Computed values

Compound, Symmetry, System, Method, Remark, Result, measured
C₄H₆FeO₆, "P2₁2₁2₁, #19", -, r2SCAN+U+rVV10, -, elastic stiffness constant C44 14.7 GPa; elastic stiffness constant C55 14.8 GPa; elastic stiffness constant C66 19.7 GPa, -
LaRuZn₃, "P2₁/m, #11", -, r²SCAN, -, dip position in the reflection spectrum 500 nm; reflectivity at the dip wavelength 51 %, -
Cd2TcBr8, C2/m, -, r2SCAN+rVV10, -, formation enthalpy -0.81 eV per atom, -
Ca3SiO, Imma, -2% uniaxial strain along [100], HSEsol, -, computed direct band gap 0.492 eV, "unstrained Ca3SiO (Imma): band gap = 0.87 eV (powder, diffuse reflectance)"
BiSe2, C2/m, -, r2SCAN with spin–orbit coupling, "The undoped crystal's own electrons and holes change the coefficient by 10 μV/K or more up to 10¹⁸ per cm³ at 600 K and up to 10¹⁹ at 900 K, and the second set's often at heavier doping and lower temperature too. Those values hang on the gap, and on giving electrons and holes the same relaxation time. r2SCAN usually makes a gap too narrow. HSE06 gives these bands a gap of 0.99 eV", S_undoped(600 K) with DOS scattering -522 μV K⁻¹; S_undoped(900 K) with DOS scattering -345 μV K⁻¹, -
Al₄TiO₈, "C2/m, #12", "chlorine replacing oxygen, 4i site at (0.44, 0, 0.08)", r2SCAN with HSE06 band edges, further charges may be stable, "ZPL energy for hole capture by the 0 charge state 3.01 eV; lattice relaxation energy for hole capture by the 0 charge state 0.86 eV; ⟨ħω⟩ (h⁺ capture, initial q = 0) 88 meV; lower-bound Huang-Rhys factor for capture of a hole by the defect with charge 0 9.7; ΔEb (classical, nonradiative hole capture, q = 0) 1.35 eV; emission maximum assuming radiative hole capture by a center of charge 0 2.15 eV", -
rhombohedral As₂Te₃, -, "2D sheet, 1-layer-thick film", HISS+SOC, -, computed direct band gap 0.995 eV; reciprocal of the direction-averaged inverse hole effective mass 0.385 m₀, "bulk As2Te3 (monoclinic, C2/m): band gap = 1.0 eV (0 K)"
Y2PdGa6, P-3m1, -, r²SCAN, -, Ga 4p orbital occupancy per atom 2.1; EF-referenced center of mass of the occupied Ga 4p partial DOS -3.41 eV, -
Ti₃V₃Au₂, "R32, #155", -, r²SCAN, -, volume scaling exponent of the magnetic moment 2.74; B 145 GPa, -
AgGaP₂Se₆, "P3̄1c, #163", "fluorine replacing selenium, optimal growth conditions for forming the defect", r2SCAN+rVV10 with HSE06 band edges, -, E_form (EF at midgap) 1.03 eV, -
Ca2P2O7·2H2O, P-1, -, r2SCAN shifted to the HSE06 gap, -, n(0) 1.57; ion-clamped dielectric constant 2.47; index of refraction at 589 nm 1.58; long-wavelength refractive-index anisotropy 0.015; Δn at 589 nm 0.015; Abbe number 80, -
LaIrAs₂, "R3̄m, #166", -, LDA, doubtful: it includes the strain energy of another functional's geometry, formation enthalpy -0.94 eV per atom, -
Rb3Tl3Cl2Br4, Cm, -, PET-OMat-S (machine-learned potential), -, K0 14 GPa, -
Li₂AgSb(110) on top of CdTe(110), -, -, r2SCAN+rVV10 with HSE06 band edges, -, ΔEv (Li₂AgSb relative to CdTe) 1.75 eV; ΔEc (Li₂AgSb relative to CdTe) 1.12 eV, -
C₆H₄N₂O₄, "P2₁/c, #14", -, r2SCAN with spin–orbit coupling, -, r2SCAN gap with SOC 2.69 eV, -
Ag₂ScInO₄, "P3̄m1, #164", CB electrons, r2SCAN with spin–orbit coupling, -, maximum power factor per unit relaxation time (PF/τ) at 300 K 2.6 ×10¹⁰ W/(m K² s); maximum power factor per unit relaxation time (PF/τ) at 600 K 6.8 ×10¹⁰ W/(m K² s); maximum power factor per unit relaxation time (PF/τ) at 900 K 11 ×10¹⁰ W/(m K² s), -
HfNb2Ge, Cmcm, -, PET-OMat-S (machine-learned potential), without LO-TO splitting, ω_max(Γ) 263 cm^-1, -
Gd2Sc2BI5, C2/m, -, r2SCAN+rVV10, -, B 2p orbital occupancy per atom 2.7; B 2p-band center vs. VBM (occupied states) -1.43 eV; I 5p orbital occupancy per atom 5.3; I 5p-band center vs. VBM (occupied states) -4.39 eV, -
FrAlTe₂, "C2/c, #15", -, r2SCAN+rVV10, -, distance to the convex hull 0.0 meV/atom; D_calc 5.10 g cm⁻³; E_form (SOC) -0.968 eV per atom, -
dolomite CaMg(CO₃)₂, -, cobalt replacing magnesium, r2SCAN with HSE06 band edges, -, (2+/+) defect level below the bottom of the conduction band 6.91 eV; (+/0) defect level above the top of the valence band 1.92 eV; (+/0) defect level below the bottom of the conduction band 5.29 eV; (0/-) defect level above the top of the valence band 5.34 eV; (0/-) defect level below the bottom of the conduction band 1.87 eV, -
amorphous Ge39Te33Se28, -, -, r2SCAN+rVV10, a learned potential made the glass, harmonic phonon specific heat at 500 K 0.265 J/g·K; harmonic phonon specific heat at 600 K 0.267 J/g·K, -
FeNi₉Zn₂, "P4/mmm, #123", -, PBEsol, -, reflectance R at λ = 589 nm 69.66 %; index of refraction at 589 nm 2.224; extinction coefficient k at 589 nm 4.351; index of refraction at 193 nm 1.148; extinction coefficient k at 193 nm 1.876, -
CsSrVI₆, "C2, #5", -, r2SCAN+U+rVV10, -, m* of holes at 13° from the a-axis 2.6 m₀; hole effective mass at 13° from the c* axis 8.1 m₀; b-axis hole effective mass 9.2 m₀, -
K₂Ba₃Fe₈Co₂As₁₀, "C2/m, #12", -, r²SCAN, -, formation enthalpy -0.56 eV per atom, -